r2SCAN+rVV10 predicts that KCsTe3 in Imm2, no. 44 has a ρ_calc of 4.62 g/cm³, an energy above the convex hull of competing phases of 23 meV/atom and a crystal binding energy relative to isolated atoms of 2.71 eV atom⁻¹.

SevenNet-0+D3(BJ) (machine-learned potential) predicts that a sheet of CuSbPCl in P3m1, no. 156 (3-layer-thick film) has a cleaving energy of 0.6 J/m^2.

PBEsol predicts that CoLiOSe in R3m, no. 160 has a V/N of 12 A^3/atom.

r2SCAN+rVV10 predicts that Sr2OBr2 in Ibam, no. 72 has an average electron effective mass of 0.37 m0.

PBEsol gives sphalerite ZnTe (at 3 GPa) a cell parameter a of 5.964 angstrom, a ρ_calc of 6.041 g/cm³, an average nearest-neighbor distance ⟨dNN⟩ of 2.583 angstrom, a shortest Te nearest-neighbour distance of 2.583 angstrom, a maximum first-shell bond length around tellurium of 2.583 angstrom and a volumetric change of -5.060 %. When ZnTe (F-43m) at ambient pressure is measured, a = 6.1 Å (bulk). When ZnTe (zincblende, F-43m) at ambient pressure is measured, the density is 5.636 g/cm³.

PET-MAD-S 1.6+D3(BJ) (machine-learned potential) gives a sheet of MoSeTe (bilayer, 0° twist, Se at the hollow site) an interlayer binding energy Eb of the two sheets of 0.429 J/m^2.

r2SCAN predicts that Ru2LaGeSi in I4mm, no. 107 has an enthalpy of formation of -0.8 eV atom⁻¹.

HSE06 gives SbVO4 in P4/nbm, no. 125 a calculated band gap of 0.7 eV.

r2SCAN gives Rh2Sr3Si3O12 in Ia-3d, no. 230 a ρ_calc of 5.20 g/cm³, an energy above the convex hull of competing phases of 61 meV/atom and a crystal binding energy relative to isolated atoms of 5.83 eV atom⁻¹.

r2SCAN gives Rb2Ca9Se9 in I4/mmm a ρ_calc of 3.32 g/cm³, an energy above the convex hull of competing phases of 47 meV/atom, a crystal binding energy relative to isolated atoms of 4.19 eV atom⁻¹ and a density of states at the Fermi level of 0.15 per eV per atom.

PBE0 predicts that tetragonal perovskite TiPbO3 (-1.6% biaxial strain parallel to (110)) has a calculated band gap of 3.5 eV.

PBEsol gives TcY2H6 in Fm-3m, no. 225 a V/N of 10 A^3/atom.

PBE gives monoclinic BiSbO4 in C2/c a ρ_calc of 7.88 g/cm³, an energy above the convex hull of competing phases of -74 meV/atom and a crystal binding energy relative to isolated atoms of 4.28 eV atom⁻¹.

r2SCAN predicts that FeMnCsTe3 in Pmm2, no. 25 has a ρ_calc of 5.00 g/cm³, an energy above the convex hull of competing phases of 127 meV/atom, a crystal binding energy relative to isolated atoms of 3.12 eV atom⁻¹ and a density of states at the Fermi level of 0.20 per eV per atom.

an independent-particle absorption spectrum (r2SCAN+rVV10, shifted to HSE06's gap) predicts that TaNaN2 in R-3m, no. 166 has an ion-clamped dielectric constant within the independent-particle approximation (IPA) of 7.39, a long-wavelength birefringence in the independent-particle approximation of 0.591, a zero-frequency IPA refractive index n(0) of 2.72, a spread in the absorption edge across light polarizations of 0.27 eV and a calculated blueshift of the optical absorption onset from the electronic band gap of 0.69 eV.

r2SCAN predicts that CoCaGe3 in I4mm, no. 107 has a net magnetic moment μ of 0.0 μB per atom.

HSE06 gives RbGeI3 in R3c, no. 161 a calculated band gap of 1.3 eV.

rSCAN predicts that antifluorite Na2Se in Fm-3m (-1.5% uniaxial strain along [001]) has a V/N of 26 A^3/atom. In the lab, unstrained Na2Se (Fm-3m) shows a volume of 26.31 Å³/atom (diffraction).

RPBE gives 3C-SiC a calculated direct gap Eg,dir of 4.563 eV. When SiC (F-43m) is measured, the smallest direct gap is 6.0 eV (cubic, 300 K).

r2SCAN gives IrLaSi in I41md, no. 109 a ρ_calc of 9.13 g/cm³, an energy above the convex hull of competing phases of 72 meV/atom, a crystal binding energy relative to isolated atoms of 6.27 eV atom⁻¹ and a density of states at the Fermi level of 0.42 per eV per atom.

r2SCAN predicts that TcRe2Si2 in I4/mmm, no. 139 has a net magnetic moment μ of 0.0 μB per atom.

PBEsol predicts that face-centered cubic Pt has an electron-phonon coupling parameter of 0.547 and an electron MFP at 300 K of 5.823 nm. Experimentally, Pt (Fm-3m) has an electron–phonon coupling constant of 0.6 (empirical, from tunnelling, Tc and specific heat).

r2SCAN predicts that YLaIO6Cl in P2/c, no. 13 has a V/N of 15 A^3/atom.

r2SCAN predicts that Al2PdRu in Fm-3m, no. 225 has an imaginary part of the interband dielectric function averaged over 800–2500 nm of 25.7, a volume-normalized absorption cross-section of a small spherical particle in water, averaged over λ = 700–1350 nm of 6.9 μm² per μm³ and a volume-normalized absorption cross-section of a small spherical particle in water, averaged over λ = 400–700 nm of 19.9 μm² per μm³.